DFT results

HSE06@PBE gives the (100) surface of CsLiBr2 [P4/nmm] (7.8 Å film) a calculated band gap of 5.2 eV.
PBE+D3(BJ) predicts that GeSiC2 [#187] (uniaxial strain ∥ [1-100]: -1%) has a calculated smallest direct gap of 1.556 eV.
DFT (r2SCAN) predicts that Sc4RhCd [F-43m] has a volume of 21 Å³/atom.
Measurements on Ca3N2 (hexagonal) find a formation enthalpy of -432 kJ/mol. DFT (r2SCAN) gives beta-calcium nitride a formation energy of -0.9 eV/atom.
Experiment gives Ca (Fm-3m) a volume of 43.63 Å³/atom (299 K, diffraction). MACE-MPA-0 (machine-learned potential) gives calcium [#229] a volume of 42 Å³/atom.
r2SCAN+rVV10 predicts that NaKSe3 [#36] has a volume of 27 Å³/atom.
In experiments on KBF4 (Pnma), the formation enthalpy is -1887 kJ/mol (single crystal, 298 K, reaction calorimetry). hybrid DFT (HSE06) gives potassium tetrafluoroborate [#216] a formation energy of -3.1 eV/atom.
In the lab, TaB2 (P6/mmm) shows a volume of 8.98 Å³/atom (diffraction). DFT (r2SCAN) predicts that AlB2-type tantalum diboride [#191] has a volume of 9 Å³/atom.
DFT-PBEsol gives ZrRuN [P4/nmm] a volume of 14 Å³/atom.
DFT-PBE predicts that BiCdLaO [#129] has a density of 8.10 g/cm³, an energy above competing phases of 40 meV/atom and a cohesive energy of 4.29 eV/atom.
r2SCAN+rVV10 predicts that PbIn3 [#221] has a density of 8.46 g/cm³, a cohesive energy of 2.74 eV/atom and a states at Fermi level of 0.435 per eV per atom.
DFT (r2SCAN) predicts that Rb(HF)F·H2O [#9] has a formation energy of -1.8 eV/atom.
PW91 gives α-zirconium [#194] (uniaxial ε_[11-20] = +2.4%, ε_⊥ = 0) (remark: doubtful) a mean Fermi velocity of 2.855 10⁵ m/s.
PET-OMAD, quasi-harmonic to first order (on a structure that the potential relaxed and DFT didn't) gives HfCd4PbO8 [#10] a mean linear thermal expansion at 300 K by a learned potential of 12.6 10⁻⁶/K, a mean linear thermal expansion from 300 to 1000 K by a learned potential of 13.8 10⁻⁶/K and a mean Grüneisen parameter at 300 K by a learned potential of 1.83.
Measurements on GaP (zincblende, F-43m) at ambient pressure find a thermal conductivity of 0.8 W/(cm K) (300 K). PET-OMat-S (machine-learned potential) predicts that zinc-blende gallium phosphide (pressurized to 0.5 GPa) has a mean lattice thermal conductivity at 300 K of 100.9 W/(m K) and a mean lattice thermal conductivity at 300 K with a single isotope of each element of 111.7 W/(m K).
Experiment gives Pd3B (Pnma) a density of 10.925 g/cm³ (X-ray). DFT (r2SCAN) predicts that Pd3B [#62] has a density of 10.78 g/cm³, an energy above competing phases of -14 meV/atom, a cohesive energy of 4.89 eV/atom and a states at Fermi level of 0.36 per eV per atom.